{"compound": "CaIr2RhAl4", "space_group": "R-3m", "method": "PBEsol+DMFT", "electronic specific heat coefficient Cel/T [mJ/(mol K²)]": 3.232}
{"compound": "BaBiCuSe3", "space_group": "P21/m", "method": "r²SCAN+rVV10", "S_vib(50 K) [J/(mol K)]": 46.8, "S_vib(100 K) [J/(mol K)]": 117.0, "S_vib(200 K) [J/(mol K)]": 210.0, "S_vib(298 K) [J/(mol K)]": 267.6, "S_vib(600 K) [J/(mol K)]": 370.8, "S_vib(1000 K) [J/(mol K)]": 447.0}
{"compound": "Sr2Pd6SiSb", "space_group": "C2/m", "method": "DFT-r2SCAN", "distance to the convex hull [meV per atom]": 79, "energy of cohesion [eV atom⁻¹]": 4.23, "density of states at the Fermi level [per eV per atom]": 0.41, "Sommerfeld constant without mass enhancement [mJ/(mol K²)]": 9.8, "mass density [g/cm3]": 7.42, "ΔEf with SOC [eV atom⁻¹]": -0.688}
{"compound": "CuO", "space_group": "P42/mmc", "experiment": "CuO (C2/c): heat capacity = 43 J/(mol K) (293 K)", "method": "DFT-r2SCAN", "isochoric molar heat capacity at 50 K [J/(mol K)]": 6.0, "isochoric molar heat capacity at 100 K [J/(mol K)]": 16.4, "isochoric molar heat capacity at 200 K [J/(mol K)]": 31.6, "isochoric molar heat capacity at 298 K [J/(mol K)]": 39.4, "isochoric molar heat capacity at 600 K [J/(mol K)]": 46.8, "isochoric molar heat capacity at 1000 K [J/(mol K)]": 48.8}
{"compound": "CrGeOS", "space_group": "Amm2", "method": "r²SCAN+rVV10", "distance to the convex hull [meV per atom]": 458, "energy of cohesion [eV atom⁻¹]": 4.31, "density of states at the Fermi level [per eV per atom]": 0.21, "Sommerfeld constant without mass enhancement [mJ/(mol K²)]": 1.96, "mass density [g/cm3]": 4.45}
{"compound": "Ca5Bi2Sb2", "space_group": "Cmce", "method": "r²SCAN+rVV10", "distance to the convex hull [meV per atom]": 13, "energy of cohesion [eV atom⁻¹]": 3.51, "density of states at the Fermi level [per eV per atom]": 0.22, "Sommerfeld constant without mass enhancement [mJ/(mol K²)]": 4.68, "mass density [g/cm3]": 5.13, "ΔEf with SOC [eV atom⁻¹]": -1.085}
{"compound": "La2Pd2PBiO2", "space_group": "P4mm", "method": "PBEsol+DMFT", "electronic specific heat coefficient Cel/T [mJ/(mol K²)]": 8.656}
{"compound": "CoPt2Pd", "space_group": "P4/mmm", "system": "constrained to the CoPt2Ni lattice", "method": "PBEsol+DMFT", "electronic specific heat coefficient Cel/T [mJ/(mol K²)]": 30.908}
{"compound": "Sr2Cu(BO3)2", "space_group": "C2/m", "method": "DFT-r2SCAN", "S_vib(50 K) [J/(mol K)]": 15, "S_vib(100 K) [J/(mol K)]": 58, "S_vib(200 K) [J/(mol K)]": 143, "S_vib(298 K) [J/(mol K)]": 211, "S_vib(600 K) [J/(mol K)]": 362, "S_vib(1000 K) [J/(mol K)]": 490}
{"compound": "SrPd2Ga3", "space_group": "P6/mmm", "method": "DFT-r2SCAN", "distance to the convex hull [meV per atom]": 61, "energy of cohesion [eV atom⁻¹]": 3.73, "density of states at the Fermi level [per eV per atom]": 0.49, "Sommerfeld constant without mass enhancement [mJ/(mol K²)]": 7.02, "mass density [g/cm3]": 7.58}
{"compound": "BaZrO3", "space_group": "Imma", "experiment": "BaZrO3 (cubic perovskite, Pm-3m): standard entropy = 124.7 J/(mol K) (powder, 298 K, low-temperature heat capacity calorimetry)", "method": "DFT-r2SCAN", "S_vib(50 K) [J/(mol K)]": 11.5, "S_vib(100 K) [J/(mol K)]": 38.5, "S_vib(200 K) [J/(mol K)]": 89.0, "S_vib(298 K) [J/(mol K)]": 128.0, "S_vib(600 K) [J/(mol K)]": 206.5, "S_vib(1000 K) [J/(mol K)]": 268.0}
{"compound": "YFe4Al", "space_group": "F-43m", "method": "DFT-r2SCAN", "distance to the convex hull [meV per atom]": 137, "energy of cohesion [eV atom⁻¹]": 4.42, "density of states at the Fermi level [per eV per atom]": 1.06, "Sommerfeld constant without mass enhancement [mJ/(mol K²)]": 14.94, "mass density [g/cm3]": 6.26}